r²SCAN predicts that a dilute Ge impurity in D024 TiPd3 (remark: it replaces Ti; with a chemical potential of -2.16 eV for the replaced atom) has a heat of solution from its element of -0.92 eV. r²SCAN gives the (110) surface of Ti4NbRu5 (P4/mmm) (6.5 Å film) a surface energy of 2.68 J/m². r2SCAN with HSE06 band edges predicts that carbon substituting for nitrogen (C_N) in Mg2GaSbN4 (Pmn21) (site 4b at 0.25 0.18 0.61) has a zero phonon line (hole capture at charge -1) of 1.81 eV, a relaxation energy (hole capture at charge -1) of 0.50 eV, a mean phonon energy (hole capture at charge -1) of 56 meV, a lower bound on the Huang Rhys factor (hole capture at charge -1) of 8.8, a classical barrier to nonradiative capture (hole capture at charge -1) of 0.87 eV and an emission peak if radiative (hole capture at charge -1) of 1.32 eV. r2SCAN+U+rVV10 gives Mn3VBr8 (R-3m) a quadrupole coupling size (V) of 0.136 MHz and a highest NQR line (V) of 0.029 MHz. r2SCAN+rVV10 gives AgC2N2H4S (P-1) an electron density of states mass of 2.3 m_e, an effective density of conduction states at 300 K of 8.8e+19 per cm³, a distance to the next conduction band of 0.29 eV, a hole mass of 1.4 m_e, a hole density of states mass of 2.5 m_e and an effective density of valence states at 300 K of 9.9e+19 per cm³. r2SCAN+rVV10 gives Y4SnS2 (Cmcm) a plasma frequency of 2.31 eV, a rms Fermi velocity of 2.59 ×10⁵ m/s, a resistivity times mean free path of 26.0 ×10⁻¹⁶ Ω m², a lowest plasma frequency of 1.81 eV, a highest plasma frequency of 2.61 eV and a resistivity times mean free path along best axis of 21.4 ×10⁻¹⁶ Ω m². r2SCAN+rVV10 gives C10H21NO7Zn (P-1) an electrons per atom (filled shells, N 2p) of 3.5, a band centre from the valence band top (filled shells, N 2p) of -4.48 eV, an electrons per atom (filled shells, H 1s) of 0.6, a band centre from the valence band top (filled shells, H 1s) of -4.96 eV, an electrons per atom (filled shells, Zn 3d) of 10 and a band centre from the valence band top (filled shells, Zn 3d) of -4.15 eV. r2SCAN+U shifted to the HSE06 gap predicts that NiCoCrO4 (P4122) has a computed onset above band gap of 0.10 eV, an onset of direct absorption at 10 per μm of 2.19 eV, a direct absorption at 589 nm of 7.2 per μm and an efficiency of an ideal solar cell 0.5 μm thick by direct absorption of 26.1 %. GGA-PBEsol gives Cd2PAt (I-42d) (remark: doubtful) a mean electronic relative permittivity of 8.638 and a long-wavelength refractive index (mean over directions) of 2.939. GGA-PBEsol gives Pb5Se7 (C2/m) a density of 7.888 g/cm³, a mean distance to the nearest neighbour of 2.872 Å, a lattice constant b of 4.113 Å, a β of the conventional cell of 102.1 ° and a mean distance from the Pb site to its first shell of neighbours of 2.897 Å. r²SCAN predicts that KAlSiO4 (I-4) has a volume of 15.4 Å³ per atom. Experimentally, KAlSiO4 (P63) has a volume of 14.32 Å³/atom (diffraction). r²SCAN gives Na2NiSe2 (Cmc21) an electron mass (along a) of 0.32 m_e, an electron mass (along c) of 1.6 m_e and an electron mass (along b) of 5.9 m_e. r2SCAN+rVV10 gives Mg2Cd2Te3Se (C2) a highest phonon frequency of 294 cm-1, a highest longitudinal phonon frequency at gamma of 294 cm-1, a mean phonon frequency of 137 cm-1, a Debye temperature of the mean phonon frequency of 263 K, a widest phonon gap of 63 cm-1 and a zero point energy of 25.5 meV/atom. r²SCAN predicts that MgSnN2 (I-42d) (at 600 K) has a cubic forces at classical thermal displacements percent of harmonic of 23, a four phonon percent of heat carrying phonons scattering of 6 and a tunnelling percent of conductivity of 1. r2SCAN+rVV10 predicts that LaBi3 (Pm-3m) has a bulk modulus of 59 GPa. r²SCAN gives Cu5Ge (Cmmm) (remark: metallic, and in good metals electrons carry most of the heat) a bulk over shear modulus of 3.36, a longitudinal sound speed of 4.85 km/s, a transverse sound speed of 2.24 km/s, a mean sound speed of 2.52 km/s, a Debye temperature of 328 K and a minimum lattice thermal conductivity of 0.99 W/(m K). r2SCAN+rVV10 gives the (021) surface of AlPSe3S (P1) (ending in 2 Se over AlP, from the bulk band edges) a surface ionization energy of 6.48 eV. r²SCAN gives Zr3PtC (Cmcm) a formation energy of -0.95 eV per atom. r2SCAN+U gives GeVO4 (I-4) an other spins edge below the valence band top of 2.84 eV and an other spins edge above the conduction band bottom of 0.84 eV. r²SCAN predicts that CrAg3 (I4/mmm) has a formation energy of 0.16 eV per atom. r²SCAN predicts that ZrNbFe4 (F-43m) has an electrons per atom (filled shells, Zr 4d) of 3.2, a band centre from the Fermi level (filled shells, Zr 4d) of -2.49 eV, an electrons per atom (filled shells, Nb 4d) of 4.3, a band centre from the Fermi level (filled shells, Nb 4d) of -2.50 eV, an electrons per atom (filled shells, Fe 3d) of 6.7 and a band centre from the Fermi level (filled shells, Fe 3d) of -2.68 eV. r²SCAN predicts that LaNiIrAs2 (P4/nmm) (remark: metallic, and in good metals electrons carry most of the heat) has a bulk over shear modulus of 2.65, a longitudinal sound speed of 4.60 km/s, a transverse sound speed of 2.30 km/s, a mean sound speed of 2.59 km/s, a Debye temperature of 293 K and a minimum lattice thermal conductivity of 0.74 W/(m K). r²SCAN predicts that BeHg2Zn2Se5 (I-4m2) (+1.2% uniaxial strain along [100]) has a lowest optical phonon at the zone centre (negative if imaginary) of 22.29 cm⁻¹. r²SCAN predicts that Bi3NbO7 (C2221) has a mean Bader charge (Bi) of 1.98 e, a mean Bader charge (Nb) of 2.87 e and a mean Bader charge (O) of -1.26 e. r²SCAN gives Y2Cu3AuGe4 (P-4m2) a mean Bader basin volume (Y) of 15.9 Å³, a mean Bader basin volume (Cu) of 14.7 Å³, a mean Bader basin volume (Au) of 22.3 Å³ and a mean Bader basin volume (Ge) of 19.2 Å³. r2SCAN+rVV10 predicts that C7H8O9PbS (P-1) has an elastic constant (C11) of 48.3 GPa, an elastic constant (C12) of 30.1 GPa, an elastic constant (C13) of 21.4 GPa, an elastic constant (C22) of 73.3 GPa, an elastic constant (C23) of 24.6 GPa and an elastic constant (C33) of 56.1 GPa. r²SCAN gives La2MnRh3P4 (P-4m2) a states at the Fermi level per eV per atom of its element (La 5d) of 0.32, a states at the Fermi level per eV per atom of its element (La 4f) of 0.074, a states at the Fermi level per eV per atom of its element (Mn 3d) of 0.44, a states at the Fermi level per eV per atom of its element (Rh 4d) of 0.38 and a states at the Fermi level per eV per atom of its element (P 3p) of 0.22. GGA-PBEsol predicts that RbZnP (P-6m2) has a lowest optical phonon at the zone centre (negative if imaginary) of 79.63 cm⁻¹. r2SCAN+U predicts that Rb4BiPu3O12 (P-1) has a mean Bader charge (Rb) of 0.86 e, a mean Bader charge (Bi) of 1.97 e, a mean Bader charge (Pu) of 2.64 e and a mean Bader charge (O) of -1.11 e. r2SCAN+U predicts that Cs2LiMnO4 (Cmc21) (at 300 K) has a lattice thermal conductivity of 1.1 W/(m K), an isotopically pure lattice thermal conductivity of 1.1 W/(m K), a lattice thermal conductivity in 100 nm grains of 0.91 W/(m K), a lattice thermal diffusivity of 0.59 mm²/s, an isochoric heat capacity of 1.79 MJ/(m³ K) and a heat capacity weighted anharmonic linewidth percent of frequency of 4.2. r2SCAN + spin-orbit coupling predicts that MnVF6 (P-1) has a spin magnetisation of 0.66 T. r²SCAN gives CaLa3Rh8 (R3m) an interband ε2 (0.5 eV) of 51, an interband ε2 (0.75 eV) of 61, an interband ε2 (1 eV) of 58, an interband ε2 (1.25 eV) of 47, an interband ε2 (1.5 eV) of 43 and an interband ε2 (2 eV) of 21.